First-principles data

When Ga2Te3 (Cc) is calculated with r2SCAN, the static dielectric constant is 13.0.
When AlAs (uniaxial [110] strain of +3%) is calculated with LDA, the volume is 22.7 Å³/atom. In the lab, unstrained AlAs (F-43m) shows a volume of 22.67 Å³/atom (diffraction).
We ran PBE on PtPb (P6/mmm) and found that its volume is 24.3 Å³/atom. Experiment gives PtPb (P63/mmc) a volume of 21.49 Å³/atom (diffraction).
We ran r²SCAN+U on LiNi3FeO5 (Cm) and found that its density is 5.83 g/cm³ and its energy above competing phases is 10 meV/atom.
We ran HSE06 on Ra2LaBiO6 (Fm-3m) and found that its calculated least direct gap is 3.87 eV.
We ran PBE on Ir2RhPt (P4mm) and found that its resistivity times mean free path, ρλ (in the basal plane) is 4.357 10⁻¹⁶ Ω m² and its resistivity times mean free path, ρλ (along c) is 6.791 10⁻¹⁶ Ω m².
When ReMnB (P6222) is calculated with r2SCAN, the net magnetic moment is 0.00 μB/atom.
When ZrNbN (P3m1) is calculated with r2SCAN, the density of states within about 0.2 eV of the Fermi level is 0.256 states/eV per atom, the mean Fermi velocity is 4.134 10⁵ m/s, the shear modulus (Hill average) is 107.3 GPa, the Young's modulus (Hill average) is 275.5 GPa, the elastic constant C11 is 380.9 GPa and the elastic constant C12 is 133.1 GPa.